DFT results

Crystal & Space group & System & measured & Functional & Remark & Result \\
\hline
B1 Cu1 Mg1 Rh2 & No. 123 & - & - & DFT (PBEsol) & - & lowest optical phonon at the zone centre (negative if imaginary) 71.73 cm⁻¹; resistivity from phonons at 300 K (in the basal plane) 25.01 μΩ cm; resistivity from phonons at 300 K (along c) 16.10 μΩ cm; electron-phonon coupling constant λ 0.120; electrons' mean free path at 300 K 30.79 nm \\
Cs1 Nb1 Rb2 Se3 Te1 & No. 8 & - & - & DFT (r2SCAN) & - & lowest optical phonon at the zone centre (negative if imaginary) 30.61 cm⁻¹ \\
Co4 Mn3 Pb1 & No. 139 & - & - & PET-OMat-S (machine-learned potential) & - & lowest optical phonon at the zone centre (negative if imaginary) 119.6 cm⁻¹ \\
Al1 Mn3 V2 & No. 65 & +0.8% [100] uniaxial strain & - & PET-OMat-S (machine-learned potential) & - & lowest optical phonon at the zone centre (negative if imaginary) 170.9 cm⁻¹ \\
Ca1 Cl1 Mg1 Sb1 & No. 166 & keeping the CaMgAsCl lattice & - & PET-OMAD-S+D3(BJ) (machine-learned potential) & doubtful: it relaxed to a cell whose proportions differ from the given one's by over 8% & lowest optical phonon at the zone centre (negative if imaginary) 76.83 cm⁻¹ \\
S2 Se1 Te1 Zn4 & No. 8 & +2.4% [100] uniaxial strain & - & DFT (r2SCAN) & - & lowest optical phonon at the zone centre (negative if imaginary) 53.70 cm⁻¹ \\
delafossite CuInO2 & - & -0.75% [11-20] uniaxial strain & - & DFT (r2SCAN) & - & lowest optical phonon at the zone centre (negative if imaginary) 127.4 cm⁻¹ \\
Cr3Rh & Pm-3m & - & - & PET-OMat-S (machine-learned potential) & - & lowest optical phonon at the zone centre (negative if imaginary) 152.6 cm⁻¹ \\
ordered chalcopyrite ZnSnP2 & - & uniaxial ε_[001] = +1.6%, ε_⊥ = 0 & - & PET-OMat-S (machine-learned potential) & - & lowest optical phonon at the zone centre (negative if imaginary) 81.96 cm⁻¹ \\
C1 Ge2 & No. 119 & - & - & DFT (r2SCAN) & - & lowest optical phonon at the zone centre (negative if imaginary) 101.3 cm⁻¹ \\
La1 Ni1 Ru1 Si2 & No. 119 & - & - & MACE-MPA-0 (machine-learned potential) & - & lowest optical phonon at the zone centre (negative if imaginary) 113.0 cm⁻¹ \\
Co3 V1 Zn2 & No. 123 & - & - & PET-OMat-S (machine-learned potential) & - & lowest optical phonon at the zone centre (negative if imaginary) 128.1 cm⁻¹ \\
Ag1 Mn1 Pt1 & No. 107 & - & - & hybrid DFT (HSE06) & - & lowest optical phonon at the zone centre (negative if imaginary) 116.7 cm⁻¹ \\
ScHf3Ta2 & P-62m & - & - & DFT (PBEsol) & - & lowest optical phonon at the zone centre (negative if imaginary) 57.69 cm⁻¹ \\
O1 Sc6 & No. 162 & uniaxial ε_[0001] = -4.5%, ε_⊥ = 0 & - & hybrid DFT (HSE06) & - & lowest optical phonon at the zone centre (negative if imaginary) 162.6 cm⁻¹ \\
Na6 O1 S2 & No. 164 & - & - & DFT (PBEsol) & - & lowest optical phonon at the zone centre (negative if imaginary) -81.25 cm⁻¹; mean electronic relative permittivity 3.973; long-wavelength refractive index (mean over directions) 1.993; birefringence (extraordinary less ordinary index) 0.009 \\
As1 La1 Rh1 & No. 194 & - & - & hybrid DFT (HSE06) & - & lowest optical phonon at the zone centre (negative if imaginary) 37.06 cm⁻¹ \\
Ag1 I6 In1 Na1 Y1 & No. 146 & biaxially strained by +1% in the (0001) plane & - & hybrid DFT (HSE06) & - & lowest optical phonon at the zone centre (negative if imaginary) 22.99 cm⁻¹ \\
CsSrCO3F & P-6m2 & +0.75% biaxial strain in the (11-20) plane & - & r2SCAN+D3(BJ)-ATM & - & lowest optical phonon at the zone centre (negative if imaginary) 89.30 cm⁻¹; mean electronic relative permittivity 2.444; long-wavelength refractive index (mean over directions) 1.563 \\
P2 V1 & No. 12 & -0.8% [001] uniaxial strain & - & DFT (PBEsol) & - & lowest optical phonon at the zone centre (negative if imaginary) 219.3 cm⁻¹ \\
Sr2Mg2Au2Si3Ge & C2 & - & - & DFT (PBEsol) & - & lowest optical phonon at the zone centre (negative if imaginary) 62.90 cm⁻¹ \\
MgCu2HfTe4 & I-42m & - & - & DFT (PBEsol) & - & lowest optical phonon at the zone centre (negative if imaginary) 38.36 cm⁻¹ \\
Sr2SiO4 & I4/mmm & - & - & vdW-DF3-opt2 & - & lowest optical phonon at the zone centre (negative if imaginary) 147.3 cm⁻¹ \\
Mn1 V4 W1 & No. 216 & - & - & MACE-MPA-0 (machine-learned potential) & - & lowest optical phonon at the zone centre (negative if imaginary) 113.1 cm⁻¹ \\
Cd2 Mg3 Se6 Zn1 & No. 156 & - & - & PET-OMat-S+D3(BJ) (machine-learned potential) & - & lowest optical phonon at the zone centre (negative if imaginary) 23.31 cm⁻¹; mean lattice thermal conductivity at 300 K 4.351 W/(m K); lattice thermal conductivity across the c axis at 300 K 5.141 W/(m K); lattice thermal conductivity along the c axis at 300 K 2.769 W/(m K); mean lattice thermal conductivity at 300 K with a single isotope of each element 4.493 W/(m K) \\
3R-WS2 & R3m & at 1.5 GPa & WS2 (P63/mmc) at ambient pressure: thermal conductivity = 53 W/(m K) (bilayer), thermal conductivity = 124 W/(m K) (in the basal plane, 295 K), thermal conductivity = 2.9 W/(m K) (along c, 295 K, frequency-domain thermoreflectance) & rev-vdW-DF2 & - & lowest optical phonon at the zone centre (negative if imaginary) 294.5 cm⁻¹; mean lattice thermal conductivity at 300 K 121.9 W/(m K); lattice thermal conductivity across the c axis at 300 K 179.9 W/(m K); lattice thermal conductivity along the c axis at 300 K 5.893 W/(m K); mean lattice thermal conductivity at 300 K with a single isotope of each element 170.3 W/(m K) \\
K1 O5 P1 Zr1 & No. 15 & keeping the AgZrPO5 lattice & - & DFT (PBEsol) & - & lowest optical phonon at the zone centre (negative if imaginary) -32.00 cm⁻¹; mean electronic relative permittivity 3.487; long-wavelength refractive index (mean over directions) 1.867 \\
Cd1 S3 Te1 Zn3 & No. 8 & - & - & revPBE0 & - & lowest optical phonon at the zone centre (negative if imaginary) 37.51 cm⁻¹ \\
Ge4 Pb1 Sn1 & No. 44 & under +6.75% shear between [010] and [100] & - & hybrid DFT (HSE06) & - & lowest optical phonon at the zone centre (negative if imaginary) 35.21 cm⁻¹ \\
Al2Mo2AgCu3 & P4mm & - & - & PET-OMat-S (machine-learned potential) & - & lowest optical phonon at the zone centre (negative if imaginary) 61.29 cm⁻¹ \\
Si1 W1 & No. 129 & +2% [100] uniaxial strain & - & DFT (PBEsol) & - & lowest optical phonon at the zone centre (negative if imaginary) 168.2 cm⁻¹ \\
V2MoAl & Ama2 & - & - & DFT (PBEsol) & - & lowest optical phonon at the zone centre (negative if imaginary) 110.1 cm⁻¹ \\